Laboratory data

[measured] NaFeS2 (I222, Z = 4, diffraction): unit cell volume = 365.5 Å³
[measured] CaMg2N2 (P-3m1, 5 atoms per cell): unit cell volume = 66.12 Å³
[measured] Rh (Fm-3m, 4 atoms per cell, polycrystal, 298 K, X-ray diffraction): unit cell volume = 55.02 Å³
[measured] K6ZnS4 (P63mc, 22 atoms per cell, powder X-ray diffraction): unit cell volume = 631.3 Å³
[measured] Cs6AlSb3 (P21/m, 20 atoms per cell, diffraction): unit cell volume = 880.4 Å³
[measured] Ba(NiP2)2 (Immm, 14 atoms per cell, quoted from the structure determination of Keimes et al.): unit cell volume = 247.8 Å³
[measured] Mo5Si3 (W5Si3 type, I4/mcm, 32 atoms per cell): unit cell volume = 457 Å³
[measured] Ni5P4 (hP36, P63mc, Z = 4): unit cell volume = 438.5 Å³
[measured] BaIr2P2 (ThCr2Si2-type tetragonal, I4/mmm, 10 atoms per cell, single crystal, single-crystal X-ray diffraction): unit cell volume = 195.6 Å³
[measured] MnH7C3NO7 (P212121, 76 atoms per cell, 293 K, diffraction): unit cell volume = 819.3 Å³
[measured] Fe3AlC (CaTiO3 type, Pm-3m, Z = 1): unit cell volume = 53.07 Å³
[measured] Rb2LiVS4 (Fddd, 64 atoms per cell, diffraction): unit cell volume = 1762 Å³